Calculations on BiNi2Fe in No. 12 with r2SCAN+rVV10 yield a volume per atom of 17 A^3/atom.

With HSE06 with spin–orbit coupling, we obtain for Sr4SbAsO in No. 107 an undoped electrical conductivity over relaxation time along the a axis at 900 K of 0.00033 ×10¹⁸ per Ω m s and an undoped conductivity σ along lattice vector c divided by scattering time τ at 900 K of 6.1e-05 ×10¹⁸ per Ω m s.

With r2SCAN meta-GGA, we obtain for CaNiZnSi2 in I-4m2 (remark: without LO-TO splitting) a highest phonon wavenumber at q = 0 (without LO–TO splitting) of 405 cm^-1.

With r2SCAN meta-GGA, we obtain for CrAl2GaS6 in No. 15 a root-mean-square displacement of Ga along one axis at 298 K of 0.097 Å, a root-mean-square displacement of Al along one axis at 298 K of 0.084 Å, a root-mean-square displacement of Cr along one axis at 298 K of 0.075 Å and a root-mean-square displacement of S along one axis at 298 K of 0.090 Å.

With vdW-DF2, we obtain for Ti4N4At3Br in No. 42 a ΔE_f of -1.3 eV atom⁻¹.

With HSE06 hybrid DFT, we obtain for V11AlSr2O22 in No. 38 a computed direct gap E_g^dir of 1.34 eV.

Calculations on the (001) surface of Al2SiO in No. 122 (outermost layer half a plane of Al, subsurface SiO) with r2SCAN meta-GGA yield an azimuthally averaged tensile surface stress of 0.1 N/m.

Calculations on the 2D heterostructure MoS2/SbI3 with r2SCAN+rVV10 yield a binding energy per unit area of 12.78 meV/Å^2, a d_int of 3.563 Å and an interface dipole barrier of 0.081 eV.

In the lab, K4Ru2H7P4O18 (P21/c) shows a volume of 12.46 Å³/atom (diffraction). Calculations on K4Ru2H7P4O18 in P21/c with r2SCAN meta-GGA yield a volume per atom of 12 A^3/atom.

Calculations on Mg4IrAg3 in P4/mmm with r2SCAN meta-GGA yield a hyperbolic spectral bandwidth Δ(ħω) of 0.00 eV and a mean interband ε″ (800–2500 nm) of 40.

With r2SCAN meta-GGA, we obtain for Y6WO12 in R-3 an average phonon frequency of the Y atoms of 192 cm^-1, an average phonon frequency of the W atoms of 183 cm^-1 and an average phonon frequency of the O atoms of 422 cm^-1.

With the study of a defect (r2SCAN+rVV10, against HSE06's band edges), we obtain for H at an interstitial site in MgNaB13C in No. 46 a mid-gap defect formation energy in the most favourable chemical-potential limit of 1.04 eV and a formation energy of interstitial H⁺ with the Fermi level at the valence band maximum of -0.31 eV.